Computed values

Crystal, Symmetry, Functional, Remark, Result, observed
triclinic cobalt gallium fluoride Co2GaF7, P-1, r2SCAN+U, -, largest atom-resolved magnetic moment 2.64 μB; magnetisation μ0M 0.08 T; energy of the lowest non-ferromagnetic order relative to the ferromagnetic state -11 meV per magnetic atom, -
trigonal Na2BaMnP2O8, P-3m1, r2SCAN+U, -, largest atom-resolved magnetic moment 4.27 μB; magnetisation μ0M 0.00 T; energy of the lowest non-ferromagnetic order relative to the ferromagnetic state -2 meV per magnetic atom, -
NiV2O6, C2/c, r2SCAN+U+rVV10, -, largest atom-resolved magnetic moment 1.69 μB; magnetisation μ0M 0.20 T; energy of the lowest non-ferromagnetic order relative to the ferromagnetic state 1 meV per magnetic atom, -
Mn3AlAs3, P21/m, r2SCAN+rVV10, -, largest atom-resolved magnetic moment 3.84 μB; magnetisation μ0M 0.00 T; magnitude of the spin polarization at the Fermi level 0.00 %; energy of the lowest non-ferromagnetic order relative to the ferromagnetic state -41 meV per magnetic atom, -
orthorhombic intermetallic CoZn, C222_1, DFT (r2SCAN), -, largest atom-resolved magnetic moment 1.88 μB; magnetisation μ0M 0.80 T; magnitude of the spin polarization at the Fermi level 23 %; energy of the lowest non-ferromagnetic order relative to the ferromagnetic state 75 meV per magnetic atom, -
cubic intermetallic FeRhBe2, Fm-3m, DFT (r2SCAN), the magnetic order is undecided, largest atom-resolved magnetic moment 2.40 μB; magnetisation μ0M 0.69 T; magnitude of the spin polarization at the Fermi level 68 %, -
orthorhombic calcium lanthanum copper oxide CaLaCu2O4, Pmma, hybrid DFT (HSE06), -, largest atom-resolved magnetic moment 0.67 μB; magnetisation μ0M 0.00 T; energy of the lowest non-ferromagnetic order relative to the ferromagnetic state -195 meV per magnetic atom, -
L10 CuNi, -, DFT (r2SCAN), -, largest atom-resolved magnetic moment 0.37 μB; magnetisation μ0M 0.19 T; magnitude of the spin polarization at the Fermi level 57 %; energy of the lowest non-ferromagnetic order relative to the ferromagnetic state 7 meV per magnetic atom, -
NiIrO4, Cmmm, r2SCAN+U, -, largest atom-resolved magnetic moment 1.60 μB; magnetisation μ0M 0.00 T; magnitude of the spin polarization at the Fermi level 0.00 %; energy of the lowest non-ferromagnetic order relative to the ferromagnetic state -11 meV per magnetic atom, -
triclinic FeMgCa3NaSi4O14, P1, r2SCAN+U, the magnetic order is undecided, largest atom-resolved magnetic moment 3.82 μB; magnetisation μ0M 0.19 T; energy of the lowest non-ferromagnetic order relative to the ferromagnetic state 0.0 meV per magnetic atom, -
double perovskite OsZnSr2O6, -, DFT (r2SCAN), -, largest atom-resolved magnetic moment 0.90 μB; magnetisation μ0M 0.19 T; magnitude of the spin polarization at the Fermi level 100 %; energy of the lowest non-ferromagnetic order relative to the ferromagnetic state 29 meV per magnetic atom, -
BaCoN, Pnma, DFT (r2SCAN), -, largest atom-resolved magnetic moment 1.54 μB; magnetisation μ0M 0.00 T, -
Fe7TaO12, Cc, DFT (r2SCAN), -, largest atom-resolved magnetic moment 3.73 μB; magnetisation μ0M 0.00 T; energy of the lowest non-ferromagnetic order relative to the ferromagnetic state -188 meV per magnetic atom, -
inverse Heusler RhFe2Ge, -, DFT (r2SCAN), -, largest atom-resolved magnetic moment 3.02 μB; magnetisation μ0M 1.25 T; magnitude of the spin polarization at the Fermi level 22 %; energy of the lowest non-ferromagnetic order relative to the ferromagnetic state 137 meV per magnetic atom, -
monoclinic RuSc2Ni2Li5O10, C2, r2SCAN+U, -, largest atom-resolved magnetic moment 1.67 μB; magnetisation μ0M 0.00 T; energy of the lowest non-ferromagnetic order relative to the ferromagnetic state -44.2 meV per magnetic atom, -
monoclinic magnesium ruthenium oxide MgRu2O5, C2/m, DFT (r2SCAN), -, largest atom-resolved magnetic moment 0.91 μB; magnetisation μ0M 0.00 T; magnitude of the spin polarization at the Fermi level 8 %, -
cubic intermetallic Ni2MnIn, Fm-3m, DFT (r2SCAN), -, largest atom-resolved magnetic moment 3.87 μB; magnetisation μ0M 1.05 T; magnitude of the spin polarization at the Fermi level 61 %; energy of the lowest non-ferromagnetic order relative to the ferromagnetic state 34 meV per magnetic atom, "ordered moment = 3.7 μB (for Mn, 15 K, XMCD), saturation moment per atom = 1.1 μB (powder, ground-state spontaneous magnetisation)"
rhombohedral yttrium vanadium molybdenum oxide Y2VMoO6, R3, r2SCAN+U, -, largest atom-resolved magnetic moment 1.69 μB; magnetisation μ0M 0.00 T; energy of the lowest non-ferromagnetic order relative to the ferromagnetic state -23 meV per magnetic atom, -
orthorhombic Mn2LaSiC, Cmcm, DFT (r2SCAN), -, largest atom-resolved magnetic moment 2.59 μB; magnetisation μ0M 0.00 T; magnitude of the spin polarization at the Fermi level 0.00 %; energy of the lowest non-ferromagnetic order relative to the ferromagnetic state -110.7 meV per magnetic atom, -
tetragonal intermetallic La9Co2Bi9, I4/mmm, DFT (PBEsol), -, largest atom-resolved magnetic moment 1.19 μB; magnetisation μ0M 0.04 T; magnitude of the spin polarization at the Fermi level 55 %; energy of the lowest non-ferromagnetic order relative to the ferromagnetic state 4 meV per magnetic atom, -
orthorhombic magnesium manganese aluminum oxide MgMnAlO4, Imma, DFT (r2SCAN), -, largest atom-resolved magnetic moment 3.27 μB; magnetisation μ0M 0.00 T; energy of the lowest non-ferromagnetic order relative to the ferromagnetic state -60 meV per magnetic atom, -
hexagonal sodium yttrium sulfide NaY2S3, P6_3/mmc, DFT (r2SCAN), -, largest atom-resolved magnetic moment 0.08 μB; magnetisation μ0M 0.04 T; magnitude of the spin polarization at the Fermi level 29 %, -
triclinic RuO3 (ruthenium(VI) oxide), P-1, r2SCAN+rVV10, the magnetic order is undecided, largest atom-resolved magnetic moment 0.81 μB; magnetisation μ0M 0.00 T; energy of the lowest non-ferromagnetic order relative to the ferromagnetic state 0.0 meV per magnetic atom, -
monoclinic Co(SCN)2 (cobaltous thiocyanate), C2/m, DFT (r2SCAN), -, largest atom-resolved magnetic moment 2.38 μB; magnetisation μ0M 0.00 T; energy of the lowest non-ferromagnetic order relative to the ferromagnetic state -5 meV per magnetic atom, "ordered moment = 3.018 μB (for Co, 1.5 K, powder neutron diffraction)"